IrB (iridium monoboride) (space group P-6m2, #187) was studied in r2SCAN, where its mean absorption cross section per unit volume of a small sphere in water at wavelengths from 700 to 1350 nm equals 5.0 μm² per μm³ and its mean absorption cross section per unit volume of a small sphere in water at wavelengths from 400 to 700 nm equals 11.5 μm² per μm³.
YCrV2O6 (space group C2/c) was studied in PBE, where its net magnetization equals 0.00 μB per atom.
FeV2Se4 (space group I-4m2, #119) was studied in r²SCAN+rVV10, where its volumetric mass density equals 5.41 g/cm³, its decomposition energy (negative if stable) equals 56 meV atom⁻¹, its cohesive energy equals 4.43 eV per atom and its electronic density of states at the Fermi level N(E_F) equals 0.28 per eV per atom.
Within rev-vdW-DF2, ordered AuCl0.5I0.5 (space group P4mm, #99) is found to have a volume of 26.1 Å³ per atom.
Al3SiCN3 (space group Pmn21, #31) was studied in r²SCAN+D4 (remark: or more), where its largest principal effective mass of holes equals 50 m_e.
Within PBE+D3(BJ), an ultrathin sheet of Td-tungsten diselenide (space group Pmn21, #31) (2 ML) is found to have an energy of cleavage of 0.56 J/m².
K2Na2BaP2 (space group R-3m, #166) was studied in HSE06, where its calculated VBM–CBM gap equals 1.53 eV.
AuCu3-type ScGa3 was studied in PBEsol (remark: doubtful), where its avg. Fermi velocity v_F equals 6.190 10⁵ m/s.
Within r2SCAN, YbMg2B6 (space group P6/mmm) is found to have a maximum atomic magnetic moment μ_max of 0.19 μB, a saturation magnetisation μ_0M_s of 0.03 T, a magnitude of the spin polarisation P at the Fermi energy of 38 % and an energy of the lowest non-ferromagnetic order relative to the ferromagnetic state of 0.0 meV per magnetic atom.
Within HSE06+D3, BiB3S6 (space group R3, #146) is found to have a volume of 21.0 Å³ per atom.
Within r²SCAN, at 300 K with vibrations, half-Heusler ZrIrSb is found to have an equilibrium volume at 300 K (r2SCAN + phonons) of 21.27 Å³ per atom.
Within WC, RbK5I6 (space group C2/m, #12) is found to have a direction-averaged hole mass m_h (harmonic mean) of 0.996 m_e.
YNiAlSi (space group Cmcm, #63) was studied in r2SCAN, where its volumetric mass density equals 4.91 g/cm³, its decomposition energy (negative if stable) equals 18 meV atom⁻¹, its cohesive energy equals 5.03 eV per atom and its electronic density of states at the Fermi level N(E_F) equals 0.52 per eV per atom.
Within r2SCAN, SbAs (antimony arsenide) (space group P213, #198) is found to have a volume of 29.4 Å³ per atom. Measurements on SbAs (R-3m) find a volume of 25.35 Å³/atom (diffraction).
rock-salt scandium monosulfide was studied in PBEsol, quasi-harmonic to first order, where its direction-averaged linear CTE at 300 K from PBEsol equals 12.5 ×10⁻⁶ K⁻¹, its average linear thermal expansion coefficient from 300 to 1000 K calculated with PBEsol equals 13.7 ×10⁻⁶ K⁻¹, its average Grüneisen parameter at 300 K (PBEsol) equals 1.83 and its (∂P/∂T)_V at 300 K from PBEsol equals 4.02 MPa/K.
ordered CdSiSb0.5As1.5 (space group C2, #5) was studied in HSE06, where its calculated VBM–CBM gap equals 1.12 eV.